First-principles data

Sn3Au4MgBa2 (space group P-4m2) | r2SCAN | E above hull 13 meV/atom | cohesive energy Ec 3.60 eV atom⁻¹ | Fermi-level density of states 0.39 per eV per atom | unenhanced Sommerfeld coefficient γ 9.3 mJ/(mol K²) | D_calc 9.25 g cm⁻³ | ΔHf (incl. SOC) -0.681 eV atom⁻¹
RhAsP (space group P21/c) | r2SCAN | vibrational contribution to the entropy at 50 K 3.0 J/(mol K) | vibrational contribution to the entropy at 100 K 15.9 J/(mol K) | vibrational contribution to the entropy at 200 K 46.5 J/(mol K) | vibrational contribution to the entropy at 298 K 71.1 J/(mol K) | vibrational contribution to the entropy at 600 K 119.7 J/(mol K) | vibrational contribution to the entropy at 1000 K 157.2 J/(mol K)
PtAu2In4 (space group P-1) | r2SCAN | E above hull 85 meV/atom | cohesive energy Ec 3.50 eV atom⁻¹ | Fermi-level density of states 0.38 per eV per atom | unenhanced Sommerfeld coefficient γ 6.23 mJ/(mol K²) | D_calc 11.06 g cm⁻³ | ΔHf (incl. SOC) -0.331 eV atom⁻¹
SrSb3Te6 (space group P21/m) | r2SCAN+rVV10 | E above hull 65 meV/atom | cohesive energy Ec 2.97 eV atom⁻¹ | Fermi-level density of states 0.36 per eV per atom | unenhanced Sommerfeld coefficient γ 8.6 mJ/(mol K²) | D_calc 5.90 g cm⁻³ | ΔHf (incl. SOC) -0.434 eV atom⁻¹
Ti2SiAsTe2 (space group P-4m2) | r2SCAN+rVV10 | E above hull 55 meV/atom | cohesive energy Ec 4.51 eV atom⁻¹ | Fermi-level density of states 0.33 per eV per atom | unenhanced Sommerfeld coefficient γ 4.68 mJ/(mol K²) | D_calc 5.98 g cm⁻³ | ΔHf (incl. SOC) -0.721 eV atom⁻¹
Pt6RhMg (space group P4/mmm) | r2SCAN | E above hull 32 meV/atom | cohesive energy Ec 5.46 eV atom⁻¹ | Fermi-level density of states 1.16 per eV per atom | unenhanced Sommerfeld coefficient γ 21.76 mJ/(mol K²) | D_calc 17.83 g cm⁻³ | ΔHf (incl. SOC) -0.295 eV atom⁻¹
L12 Co3Ti (space group Pm-3m), under biaxial strain of +1.5% in the (001) plane | PBEsol+DMFT | electronic heat capacity coefficient 23.664 mJ/(mol K²)
Nb2CSe2 (space group P-3m1), 2D slab, 2 ML | PBEsol+DMFT | electronic heat capacity coefficient 2.575 mJ/(mol K²)
amorphous B0.53Si0.47O1.017N0.479 | r2SCAN+rVV10 (remark: a learned potential made the glass; the cells have voids) | S_vib(300 K) 1.44 k_B per atom | ZPE 121 meV/atom
TaTiN (space group P4/nmm) | r2SCAN, harmonic | r2SCAN first phonon gap ω_top/ω_bottom (no gap = 1) 1.37 | zero-point energy (ZPE) calculated with r2SCAN 60.7 meV/atom | entropy of lattice vibrations at 298 K at the r2SCAN level 66.3 J/(mol K)
Pr2O2CN2 (space group P-3m1) | r2SCAN | molar heat capacity at constant volume at 50 K 22.4 J/(mol K) | molar heat capacity at constant volume at 100 K 61.6 J/(mol K) | molar heat capacity at constant volume at 200 K 107.8 J/(mol K) | molar heat capacity at constant volume at 298 K 130.2 J/(mol K) | molar heat capacity at constant volume at 600 K 154.7 J/(mol K) | molar heat capacity at constant volume at 1000 K 165.2 J/(mol K)
InIrZrMg (space group F-43m) | PET-OMAD-S (machine-learned potential) | minimum optical phonon frequency ω_min at the Γ point (imaginary modes negative) 123.7 cm⁻¹ | average linear thermal expansion coefficient at 300 K 11.11 10⁻⁶/K | Grüneisen parameter at 300 K 2.058 | Cp (300 K) 95.60 J/(mol K) | entropy (298.15 K) 140.64 J/(mol K)
PtGe (space group P63/mmc) | r2SCAN | E above hull 33 meV/atom | cohesive energy Ec 5.22 eV atom⁻¹ | Fermi-level density of states 0.41 per eV per atom | unenhanced Sommerfeld coefficient γ 1.92 mJ/(mol K²) | D_calc 12.98 g cm⁻³ | ΔHf (incl. SOC) -0.409 eV atom⁻¹; vs measured: PtGe (Pnma): Sommerfeld coefficient 1.39 mJ/(mol K²) (below 6 K, from the heat capacity, on a polycrystal), formation enthalpy -91 kJ/mol (by direct synthesis calorimetry)
MnCoY2CSi2 (space group Cm) | PBEsol+DMFT | electronic heat capacity coefficient 7.917 mJ/(mol K²)
Ir3NiSc4 (space group I4/mmm) | PBEsol+DMFT | electronic heat capacity coefficient 9.584 mJ/(mol K²)
skutterudite IrAs3 | r2SCAN | vibrational contribution to the entropy at 50 K 6.8 J/(mol K) | vibrational contribution to the entropy at 100 K 30.8 J/(mol K) | vibrational contribution to the entropy at 200 K 79.2 J/(mol K) | vibrational contribution to the entropy at 298 K 114.4 J/(mol K) | vibrational contribution to the entropy at 600 K 180.8 J/(mol K) | vibrational contribution to the entropy at 1000 K 231.2 J/(mol K)
InMg2Sc (space group Cmcm) | r2SCAN | E above hull 8 meV/atom | cohesive energy Ec 2.76 eV atom⁻¹ | Fermi-level density of states 0.44 per eV per atom | unenhanced Sommerfeld coefficient γ 4.12 mJ/(mol K²) | D_calc 3.96 g cm⁻³
Y4Rh3Ga (space group Pmm2) | r2SCAN | E above hull 48 meV/atom | cohesive energy Ec 5.25 eV atom⁻¹ | Fermi-level density of states 0.66 per eV per atom | unenhanced Sommerfeld coefficient γ 12.48 mJ/(mol K²) | D_calc 7.00 g cm⁻³
SnBi3 (space group Pmmn) | r2SCAN+rVV10 | E above hull 61 meV/atom | cohesive energy Ec 2.72 eV atom⁻¹ | Fermi-level density of states 0.42 per eV per atom | unenhanced Sommerfeld coefficient γ 3.96 mJ/(mol K²) | D_calc 9.26 g cm⁻³ | ΔHf (incl. SOC) 0.078 eV atom⁻¹
NiCs2Cl5 (space group P4/mmm) | harmonic phonons (r2SCAN, with PBEsol+U's Born charges) | r2SCAN first phonon gap ω_top/ω_bottom (no gap = 1) 1.1 | zero-point energy (ZPE) calculated with r2SCAN 26.4 meV/atom | entropy of lattice vibrations at 298 K at the r2SCAN level 324.0 J/(mol K) | harmonic phonon specific heat Cph at 298 K using the r2SCAN functional 189.6 J/(mol K)
A15 PdV3 | PET-OMAD-S (machine-learned potential) | minimum optical phonon frequency ω_min at the Γ point (imaginary modes negative) 130.2 cm⁻¹ | average linear thermal expansion coefficient at 300 K 7.722 10⁻⁶/K | Grüneisen parameter at 300 K 1.677 | Cp (300 K) 93.48 J/(mol K) | entropy (298.15 K) 113.28 J/(mol K)
RuSr3LiO6 (space group R-3c) | r2SCAN | molar heat capacity at constant volume at 50 K 37 J/(mol K) | molar heat capacity at constant volume at 100 K 107 J/(mol K) | molar heat capacity at constant volume at 200 K 189 J/(mol K) | molar heat capacity at constant volume at 298 K 227 J/(mol K) | molar heat capacity at constant volume at 600 K 261 J/(mol K) | molar heat capacity at constant volume at 1000 K 270 J/(mol K)
Sn3Sr5 (space group I4/mcm) | r2SCAN | vibrational contribution to the entropy at 50 K 71.2 J/(mol K) | vibrational contribution to the entropy at 100 K 174.4 J/(mol K) | vibrational contribution to the entropy at 200 K 301.6 J/(mol K) | vibrational contribution to the entropy at 298 K 379.2 J/(mol K) | vibrational contribution to the entropy at 600 K 517.6 J/(mol K) | vibrational contribution to the entropy at 1000 K 619.2 J/(mol K)
La2CaB10O19 (space group C2) | r2SCAN | molar heat capacity at constant volume at 50 K 51 J/(mol K) | molar heat capacity at constant volume at 100 K 144 J/(mol K) | molar heat capacity at constant volume at 200 K 301 J/(mol K) | molar heat capacity at constant volume at 298 K 426 J/(mol K) | molar heat capacity at constant volume at 600 K 640 J/(mol K) | molar heat capacity at constant volume at 1000 K 730 J/(mol K); vs measured: heat capacity 477 J/(mol K) (single crystal, 298 K)